Computed values

crystal, symmetry, functional, result, expt.
VFe2Pt6, Fmmm, r²SCAN, energy above hull 0.0 meV/atom; cohesive energy 5.78 eV/atom; states at Fermi level 0.57 per eV per atom; unenhanced Sommerfeld coefficient 12.15 mJ/(mol K²); density 17.04 g/cm³; formation energy with spin-orbit coupling -0.414 eV/atom, -
monoclinic iron monogermanide (FeGe), -, r²SCAN, vibrational entropy (50 K) 4.8 J/(mol K); vibrational entropy (100 K) 18.8 J/(mol K); vibrational entropy (200 K) 44.4 J/(mol K); vibrational entropy (298 K) 62.4 J/(mol K); vibrational entropy (600 K) 96.0 J/(mol K); vibrational entropy (1000 K) 121.2 J/(mol K), "FeGe (cubic B20, P213): standard entropy = 65.7 J/(mol K) (single crystal, 298 K, integration of measured specific heat)"
MnTa₄S₁₀, R3m, r2SCAN+rVV10, energy above hull 48 meV/atom; cohesive energy 5.60 eV/atom; states at Fermi level 0.48 per eV per atom; unenhanced Sommerfeld coefficient 17.1 mJ/(mol K²); density 6.32 g/cm³; formation energy with spin-orbit coupling -1.090 eV/atom, -
Na₃Sr₇Pt₂, Cmmm, r²SCAN, energy above hull 10 meV/atom; cohesive energy 2.64 eV/atom; states at Fermi level 0.47 per eV per atom; unenhanced Sommerfeld coefficient 13.3 mJ/(mol K²); density 3.34 g/cm³; formation energy with spin-orbit coupling -0.356 eV/atom, -